Computed values

With HSE06, we obtain for MoAg2BaS4 (space group I222, No. 23) (remark: not the ground state) a calculated electronic band gap of 1.18 eV.

Calculations on C12H12N2O2S (space group P-1, No. 2) with r²SCAN+rVV10 yield a shortest H–O bond length of 1.02 Å, a shortest C–H bond length of 1.08 Å, a shortest C–O bond length of 1.22 Å, a shortest C–N bond length of 1.33 Å, a NN C–C separation of 1.37 Å and a shortest C–S bond length of 1.70 Å.

With r²SCAN, we obtain for CaC2O2N2 (space group R3c, No. 161) (absolute temperature 300 K) a cubic-to-harmonic force ratio in percent at classical thermal displacements of 11, a percentage contribution of four-phonon processes to the scattering of heat-carrying phonons of 22 and a percentage of lattice thermal conductivity from wave-like tunnelling of 70.

Calculations on Ti3GeO (space group Cmcm, No. 63) with r²SCAN yield a ħω_p (intraband, unscreened) of 2.92 eV, a smallest principal value of unscreened ħω_p of 2.20 eV, an energy of the lowest plasmon mode of 17.51 eV, a plasmonic figure of merit −ε′/ε″ at 633 nm of 0.05, a solar-weighted absorptance of an optically thick sample of 43 % and a visible light transmittance of a 10 nm film of 24 %.

With r²SCAN+rVV10, we obtain for CaSr2BaS4 (space group P2/m, No. 10) a C46 of 11.9 GPa.

Calculations on a sulfur antisite on the cadmium site in ZnCdS2 (space group P-4m2, No. 115) with r²SCAN with HSE06 band edges (remark: further charges may be stable) yield a photoluminescence linewidth at room temperature for recombination of a conduction-band electron with the defect in charge state +1 of 0.34 eV.

Calculations on B3 ZnO with PBEsol yield an average volume per atom of 11.8 Å³ per atom. Experimentally, ZnO (P63mc) has a volume of 11.90 Å³/atom (293 K, diffraction).

Calculations on a substitutional aluminum impurity at the magnesium site in Cd2HgMgS4 (space group I-42m, No. 121) with r²SCAN+rVV10 with HSE06 band edges yield a transition level ε(0/1+) measured from the VBM of 2.19 eV and a donor ionization energy (0/1+) of 0.03 eV.

With r²SCAN, we obtain for cobalt hopping between interstitial positions in Cu2O (space group Pn-3m, No. 224) (cuprite, q=+1, unpaired electrons: 2) (remark: The search reached its limit of time before it had tried every likely hop, so a lower path is likelier than usual) a barrier to long-range migration in three dimensions of 0.67 eV.

Calculations on Y3Mg2Zr2 (space group Cmmm) with r²SCAN yield a Vzz(Mg) of -1.03 ×10²¹ V/m², a η of the EFG at Mg of 0.42, a size of the Mg NMR quadrupolar coupling CQ of 4.97 MHz, a frequency of the uppermost Mg NQR line of 1.44 MHz, a Vzz(Zr) of 6.15 ×10²¹ V/m² and a η of the EFG at Zr of 0.53.

With PBEsol+U, we obtain for AgIrF7 (space group Pnma) a high-frequency dielectric constant ε∞ of 6.99, an ionic dielectric constant ε_ion of 3.37, an index of refraction of 2.64, a double refraction of 1.374, an electronic zero-frequency reflectivity R(0) of 0.204 and an electronic polarizability of 23.3 Å³ per formula unit.

With vdW-DF3-opt2, we obtain for V2NaO4 (space group C2/c, No. 15) an enthalpy of formation of -2.42 eV/atom.

Calculations on Y2CoSn3 (space group Cm) with r²SCAN yield a D(EF) with spin-orbit interaction of 0.51 per eV per atom.

Calculations on TiSe3 (space group P2_1/m, No. 11) with r²SCAN with spin–orbit coupling (remark: The undoped crystal's own electrons and holes change the coefficient by 10 μV/K or more up to 10¹⁹ per cm³ at 300 K, up to 10²⁰ at 600 K and up to 10²⁰ at 900 K, and the second set's often at heavier doping and lower temperature too. Those values, of which some even have their sign reversed, hang on the gap, and on giving electrons and holes the same relaxation time. r2SCAN usually makes a gap too narrow. HSE06 gives these bands a gap of 0.46 eV) yield a ratio of electrical conductivity to relaxation time along the highest-conductivity axis at room temperature without doping of 0.70 ×10¹⁸ per Ω m s, a ratio of electrical conductivity to relaxation time along the highest-conductivity axis at 600 K without doping of 6.8 ×10¹⁸ per Ω m s, a ratio of electrical conductivity to relaxation time along the highest-conductivity axis at 900 K without doping of 18 ×10¹⁸ per Ω m s, an undoped electrical conductivity over relaxation time along the second principal axis at room temperature of 0.23 ×10¹⁸ per Ω m s, an undoped electrical conductivity over relaxation time along the second principal axis at 600 K of 2.5 ×10¹⁸ per Ω m s and an undoped electrical conductivity over relaxation time along the second principal axis at 900 K of 7.4 ×10¹⁸ per Ω m s.

Calculations on Cu3V (space group Pm-3m, No. 221) with HSE06 yield a DOS within ~0.2 eV of EF of 0.266 states/eV per atom, a spin polarisation of the electronic states near the Fermi level of -24.37 % and a largest local magnetic moment (spin contribution) of 2.766 μB.

With r²SCAN, we obtain for Pd2Y3Si3 (space group Cmcm, No. 63) a shear modulus of elasticity of 61.9 GPa, an E-modulus of 155 GPa, a Poisson's ratio of 0.25, a mass per unit volume of 5.96 g/cm^3, a modulus of hydrostatic compression of 102 GPa and an elastic anisotropy (universal index) of 0.12.

With PBE+D3, we obtain for antiferroelectric orthorhombic HfPbO3 a calculated smallest direct gap of 2.66 eV. In experiments on it, the band gap is 3.4 eV (perovskite, optical measurement).

Calculations on In2AlSbSe6 (space group C2/c) with r²SCAN+rVV10 yield a size of the Al NMR quadrupolar coupling CQ of 7.44 MHz, a frequency of the uppermost Al NQR line of 2.23 MHz, a Vzz(Sb) of -7.57 ×10²¹ V/m², a η of the EFG at Sb of 0.47, a size of the Sb NMR quadrupolar coupling CQ of 99.4 MHz and a frequency of the uppermost Sb NQR line of 28.7 MHz.

With r²SCAN, we obtain for Au12Ag3Pt (space group P4/mmm, No. 123) a g(EF) of 0.26 per eV per atom.

With r²SCAN, we obtain for PbSnS2 (space group P-3m1, No. 164) a mass per unit volume of 6.224 g/cm^3, a ⟨dNN⟩ of 2.953 Å and a mean bond length at the Pb site for 12-fold coordination of 3.462 Å. Measurements on PbSnS2 (teallite, Pnma) find a density of 6.36 g/cm³ (measured on mineral).

With PET-OMat-S (machine-learned potential), we obtain for HgZn6S6Se (space group R3m, No. 160) a K0 of 63 GPa.

With r²SCAN+U, we obtain for Co2Ca2O5 (space group Pbcm, No. 57) a ⟨q_Bader⟩(Ca) of 1.59 e, a ⟨q_Bader⟩(Co) of 1.56 e and a ⟨q_Bader⟩(O) of -1.26 e.

With r²SCAN+rVV10 and r²SCAN, we obtain for MgCaSrAs2 (space group Cmc2_1, No. 36) (remark: signs depend on the cell's orientation) an e15 component of the piezoelectric stress tensor of 0.05 C/m², an e24 component of the piezoelectric stress tensor of 0.21 C/m², an e31 component of the piezoelectric stress tensor of -0.15 C/m², an e32 component of the piezoelectric stress tensor of 0.58 C/m² and an e33 component of the piezoelectric stress tensor of -0.83 C/m².

Calculations on Li3Ni2SbO6 (space group C2/m) with r²SCAN+U yield an RMS atomic displacement (Sb, a axis, 298 K) of 0.053 Å, an rms displacement of Sb along the b axis at 298 K of 0.052 Å, an rms thermal displacement of Sb atoms parallel to c at 298 K of 0.062 Å, an RMS atomic displacement (O, a axis, 298 K) of 0.072 Å, an rms displacement of O along the b axis at 298 K of 0.072 Å and an rms thermal displacement of O atoms parallel to c at 298 K of 0.075 Å.

With r²SCAN, we obtain for Mg2Pt2Ge (space group C2/c) an interband part of Im ε(ω) at a photon energy of 3 eV of 11 and an interband part of Im ε(ω) at a photon energy of 5 eV of 7.1.

With r²SCAN, we obtain for GaInHfSc (space group P4mm, No. 99) a reflectance (λ = 450 nm) of 48 %, a reflectance (λ = 550 nm) of 51 %, a reflectance (λ = 633 nm) of 49 % and a reflectance (λ = 650 nm) of 49 %.

With r²SCAN, we obtain for the (100) facet of Pd2RuTa (space group P4/mmm, No. 123) (terminated by a half layer of RuPd, with TaPd beneath) a surface formation energy of 2.62 J/m2.

Calculations on CrBeLa3S7 (space group P6_3, No. 173) with r²SCAN yield a root-mean-square displacement of La along one axis at 298 K of 0.094 Å, a root-mean-square displacement of Be along one axis at 298 K of 0.102 Å, a root-mean-square displacement of Cr along one axis at 298 K of 0.079 Å and a root-mean-square displacement of S along one axis at 298 K of 0.093 Å.

With r²SCAN, we obtain for In3Au2 (space group P6_3/mmc, No. 194) a calculated electronic band gap of 0.00 eV.

Calculations on ZnCd2CaSe4 (space group R3m, No. 160) with HISS yield a calculated direct band gap of 2.179 eV.

Calculations on In3Au2PtY2Gd (space group Amm2, No. 38) with r²SCAN yield a N_5p(EF) of In in states/(eV·In atom) of 0.38.

Calculations on ZnCaSrSb2 (space group Cmc2_1, No. 36) (absolute temperature 600 K) with r²SCAN+rVV10 yield a cutoff frequency for 50% of the phonon heat transport of 43 cm-1 and a cutoff frequency for 90% of the phonon heat transport of 133 cm-1.